orthorhombic Cu₂ZnSiTe₂S₂ in Fmm2, orthorhombic, absolute temperature 600 K by DFT (r2SCAN) -> phonon thermal conductivity 2.2 W/(m K), lattice thermal conductivity without isotope scattering 2.2 W/(m K), κ_L at 100 nm grain size 1.4 W/(m K), phononic thermal diffusivity 1.2 mm²/s, isochoric volumetric heat capacity 1.84 MJ/(m³ K), C_v-weighted anharmonic phonon linewidth as % of frequency 6.9
cubic CdTe (cadmium telluride) in Pm-3n, cubic, start: HSE06 by derived from G0W0 from HSE06 -> G0W0 correction to the HSE06 band gap 0.44 eV
tetragonal SrTiPt₂Zn intermetallic in I-4m2, tetragonal by DFT (r2SCAN) -> wavelength at the reflectance minimum 540 nm, reflectivity at the dip 41 %
monoclinic Co₄Fe₈V₃O₁₈(PO₄)₃ in C2, monoclinic by r2SCAN+U -> magnetization M 0.00 μB per atom
monoclinic Pt₅Ag₃ intermetallic in Cm, monoclinic, Fe incorporated on the Pt sublattice (site 1 of 3), site fraction 1/20 by GAM -> electronic density of states near the Fermi level (within about 0.4 eV) 0.760 states/eV per atom, spin polarization P close to the Fermi level -8.23 %, net magnetic moment of the simulation cell (spin only) 4.375 μ_B, maximum local spin moment 3.366 μ_B
orthorhombic PrIn₂Cl₅ (praseodymium indium chloride) in Pnma, orthorhombic by r2SCAN+rVV10 -> rms atomic displacement of praseodymium per Cartesian direction at 298 K 0.122 Å, rms atomic displacement of indium per Cartesian direction at 298 K 0.194 Å, rms atomic displacement of chlorine per Cartesian direction at 298 K 0.154 Å
trigonal WMo₂Te₂Se₄ in P3m1, trigonal by r2SCAN+rVV10 -> calculated smallest direct gap including spin–orbit coupling (SOC) 0.57 eV
monoclinic Cu₂GeS₃, (001) biaxial strain, ε_∥ = +1.5%, ε_⊥ = 0 by vdW-DF-cx (remark: doubtful: the gap is so narrow that the bands may be crossed or inverted) -> calculated energy band gap 0.10 eV; vs experimental value: unstrained Cu2GeS3 (Cc): band gap = 1.59 eV (exciton photoluminescence)